Calculated properties

Task: estimate the HSE06 result for Rb$_{3}$Ac$_{3}$ZrO$_{8}$ (R$\bar{3}$m, no. 166).
Answer: calculated smallest valence-to-conduction band separation at the same k-point 4.02 eV, calculated band gap including spin-orbit coupling 3.73 eV and calculated SOC-corrected minimum direct gap 3.73 eV

Task: estimate the HSE06 result for Li$_{3}$LaP$_{2}$ (P$\bar{3}$m1, no. 164).
Answer: calculated smallest valence-to-conduction band separation at the same k-point 1.46 eV and calculated band gap including spin-orbit coupling 1.01 eV

Q: What does HSE06 give for Ag$_{3}$PS$_{4}$ (Pmn2$_{1}$, no. 31)?
A: The calculated smallest valence-to-conduction band separation at the same k-point is 2.25 eV and the calculated band gap including spin-orbit coupling is 2.25 eV.
Experimentally, Ag3PS4 (Pmn21) has an optical gap of 2.43 eV (at room temperature, by diffuse reflectance) and a band gap of 2.43 eV (powder, diffuse reflectance).

Q: What does HSE06 give for AgGa2Br8 (C2/m)?
A: The calculated smallest valence-to-conduction band separation at the same k-point is 1.20 eV.

Q: What does HSE06 give for CaHf(BO$_{3}$)$_{2}$ (R$\bar{3}$, no. 148)?
A: The calculated smallest valence-to-conduction band separation at the same k-point is 6.97 eV, the calculated band gap including spin-orbit coupling is 6.96 eV, the density is 4.93 g cm⁻³ and the E$_{hull}$ (compound itself excluded from the hull) is -2 meV/atom.

Q: What does HSE06 give for Al2Si4O10(O2) (P-1)?
A: The calculated smallest valence-to-conduction band separation at the same k-point is 5.73 eV and the calculated band gap including spin-orbit coupling is 5.71 eV.

Q: What does HSE06 give for Cu$_{2}$FeScO$_{4}$ (P$\bar{3}$m1, no. 164)?
A: The calculated smallest valence-to-conduction band separation at the same k-point is 2.03 eV.

Q: What does r²SCAN+rVV10 give for Tl$_{4}$Te$_{2}$Se$_{5}$ (Cm, no. 8)?
A: The calculated smallest valence-to-conduction band separation at the same k-point is 0.80 eV and the calculated band gap including spin-orbit coupling is 0.57 eV.

Q: What does HSE06 give for CsCaCo2Cl8 (P-1)?
A: The calculated smallest valence-to-conduction band separation at the same k-point is 0.27 eV.

Task: estimate the HSE06 result for Rb$_{5}$CuP$_{2}$ (R$\bar{3}$m, no. 166).
Answer: calculated smallest valence-to-conduction band separation at the same k-point 1.84 eV and calculated band gap including spin-orbit coupling 1.53 eV

Task: estimate the HSE06 result for C$_{18}$H$_{18}$Cu$_{3}$N$_{18}$Na$_{2}$O$_{6}$ (P$\bar{1}$, no. 2).
Answer: calculated smallest valence-to-conduction band separation at the same k-point 2.19 eV

Q: What does r2SCAN give for NaHoF$_{4}$ (C2, no. 5) (remark: 4f levels left out)?
A: The calculated smallest valence-to-conduction band separation at the same k-point is 7.57 eV.

Q: What does GW (G0W0@r²SCAN) give for Ca6Sn2NF (Fm-3m)?
A: The calculated smallest valence-to-conduction band separation at the same k-point is 0.88 eV, the Z factor at the valence band edge is 0.72, the QP renormalization factor Z$_{CBM}$ is 0.71, the calculated band gap including spin-orbit coupling is 0.77 eV and the calculated SOC-corrected minimum direct gap is 0.77 eV.

Q: What does r²SCAN+rVV10 give for Tl$_{5}$Nb$_{2}$S$_{4}$Br$_{9}$ (Immm, no. 71)?
A: The calculated smallest valence-to-conduction band separation at the same k-point is 1.87 eV and the calculated band gap including spin-orbit coupling is 1.86 eV.

Task: estimate the HSE06 result for KCoScCl$_{6}$ (C2, no. 5).
Answer: calculated smallest valence-to-conduction band separation at the same k-point 4.58 eV

Q: What does HSE06 give for CaBi$_{2}$O$_{5}$ (C2/c, no. 15)?
A: The calculated smallest valence-to-conduction band separation at the same k-point is 0.68 eV, the calculated band gap including spin-orbit coupling is 0.46 eV and the calculated SOC-corrected minimum direct gap is 0.66 eV.

Task: estimate the HSE06 result for CaBiCr$_{2}$O$_{6}$ (Pmn2$_{1}$, no. 31).
Answer: calculated smallest valence-to-conduction band separation at the same k-point 0.35 eV

Task: estimate the HSE06 result for Cs2KMn(CN)6 (P21/c).
Answer: calculated smallest valence-to-conduction band separation at the same k-point 2.66 eV

Task: estimate the r²SCAN+rVV10 result for MgGe$_{2}$Br$_{6}$ (C2/m, no. 12).
Answer: calculated smallest valence-to-conduction band separation at the same k-point 2.95 eV

Q: What does BLYP give for orthorhombic Ag$_{2}$SO$_{4}$?
A: The calculated smallest valence-to-conduction band separation at the same k-point is 1.33 eV.

Task: estimate the r2SCAN result for Li$_{3}$ScRh$_{2}$O$_{6}$ (C2/m, no. 12).
Answer: calculated smallest valence-to-conduction band separation at the same k-point 2.07 eV

Q: What does HSE06 give for NaLiHfO$_{3}$ (C2/c, no. 15)?
A: The calculated smallest valence-to-conduction band separation at the same k-point is 6.26 eV, the calculated band gap including spin-orbit coupling is 6.13 eV and the calculated SOC-corrected minimum direct gap is 6.26 eV.

Q: What does r²SCAN+rVV10 give for orthorhombic Cl3RbSr (Pnma)?
A: The calculated smallest valence-to-conduction band separation at the same k-point is 6.05 eV.

Task: estimate the HSE06 result for LaYF$_{6}$ (P4$_{2}$/m, no. 84).
Answer: calculated smallest valence-to-conduction band separation at the same k-point 9.35 eV and calculated band gap including spin-orbit coupling 9.30 eV